Computed values

According to r2SCAN+U, perovskite FeO<sub>3</sub>Y has a volume of 11 Å3/atom. In experiments on it, the volume is 11.19 Å³/atom (diffraction).

At the r2SCAN level, orthorhombic Mn<sub>2</sub>Pd<sub>5</sub>V (space group #55) shows a volume of 15 Å3/atom.

According to r2SCAN, Rh3Cu2 (space group R-3m) has a volume of 13 Å3/atom.

At the r2SCAN+U+rVV10 level, trigonal Cl<sub>6</sub>CsMnY (space group #149) shows a volume of 33 Å3/atom.

According to HSE06, tetragonal MnRh<sub>4</sub>Zr<sub>5</sub> (space group #123) has a volume of 17 Å3/atom.

According to r2SCAN+rVV10, Rb3PaU2As6 (space group C2/m) has a volume of 31 Å3/atom.

According to HISS, KAsS2 (space group P-3m1) has a volume of 23 Å3/atom.

According to r2SCAN, monoclinic O<sub>6</sub>Si<sub>2</sub>Ti (space group #5) has a volume of 14 Å3/atom.

At the r2SCAN level, cubic CuRh<sub>2</sub>Si (space group #225) shows a volume of 12 Å3/atom.

According to r2SCAN, Pd2CdCu3 (space group P4/mmm) has a volume of 14 Å3/atom.

At the PBEsol level, URuGa5 (space group P4/mmm, #123) (+1.6% uniaxial strain along [001]) shows a volume of 18 Å3/atom.

At the r2SCAN level, GeO2 (space group P1) shows a volume of 17 Å3/atom. In the lab, GeO2 (P42/mnm) shows a volume of 9.26 Å³/atom (diffraction).

At the HSE06 level, monoclinic Al<sub>2</sub>B<sub>2</sub>NP<sub>3</sub> (space group #5) shows a volume of 13 Å3/atom.

According to r2SCAN+rVV10, orthorhombic MgO<sub>5</sub>SbSc (space group #36) has a volume of 13 Å3/atom.

According to r2SCAN, monoclinic Co<sub>3</sub>Te<sub>4</sub> (space group #12) has a volume of 20 Å3/atom.

According to PET-OMat-S (machine-learned potential), tetragonal Cu<sub>2</sub>MoRu<sub>10</sub>W<sub>3</sub> (space group #123) has a volume of 14 Å3/atom.

At the PBEsol level, rhombohedral Co<sub>3</sub>Y (space group #166) (+1.6% strain applied along the [0001] axis) shows a volume of 14 Å3/atom. In the lab, unstrained Co3Y (R-3m) shows a volume of 14.79 Å³/atom (diffraction).

At the r2SCAN level, monoclinic CaLa<sub>3</sub>Ni (space group #12) shows a volume of 34 Å3/atom.

At the r2SCAN level, TiAgAl3 (space group P3m1) (at 20 GPa) shows a volume of 15 Å3/atom.

At the r2SCAN level, cubic ErPt<sub>3</sub> (space group #221) shows a volume of 17 Å3/atom. Experimentally, ErPt3 (Pm-3m) has a volume of 16.63 Å³/atom (diffraction).

According to PET-OMat-S+D3(BJ) (machine-learned potential), trigonal Bi<sub>2</sub>Sb<sub>4</sub>SeTe<sub>8</sub> (space group #156) has a volume of 32 Å3/atom.

According to r2SCAN, orthorhombic Lu<sub>2</sub>O<sub>3</sub> (space group #62) has a volume of 12 Å3/atom. In the lab, Lu2O3 (I213) shows a volume of 13.94 Å³/atom (diffraction).

According to r2SCAN, WC-type TeZr has a volume of 24 Å3/atom. Experimentally, it has a volume of 23.68 Å³/atom (diffraction).

At the AM05 level, monoclinic NbP<sub>2</sub> (space group #12) (+2.4% strain applied along the [010] axis) shows a volume of 16 Å3/atom.

According to r2SCAN+rVV10, triclinic C<sub>10</sub>H<sub>9</sub>BrO<sub>2</sub> (space group #2) has a volume of 10 Å3/atom. Experimentally, it has a volume of 10.47 Å³/atom (100 K, diffraction).

At the r2SCAN level, orthorhombic Cu<sub>2</sub>Si (space group #71) shows a volume of 12 Å3/atom.

At the PBEsol level, InCoSb (space group F-43m) shows a volume of 19 Å3/atom.

At the r2SCAN level, L12 MnPd<sub>3</sub> shows a volume of 15 Å3/atom. When MnPd3 (I4/mmm) is measured, the volume is 14.83 Å³/atom (diffraction).

At the r2SCAN level, orthorhombic CsF<sub>8</sub>Hg<sub>2</sub> (space group #71) shows a volume of 20 Å3/atom.

According to r2SCAN+rVV10, LaInSe3 (space group Cmcm) has a volume of 26 Å3/atom.

At the r2SCAN level, monoclinic Ga<sub>4</sub>S<sub>7</sub>Sn (space group #7) shows a volume of 24 Å3/atom. Experiment gives it a volume of 22.91 Å³/atom (293 K, diffraction).

At the r2SCAN level, Co3SnSi (space group P-6m2) shows a volume of 14 Å3/atom.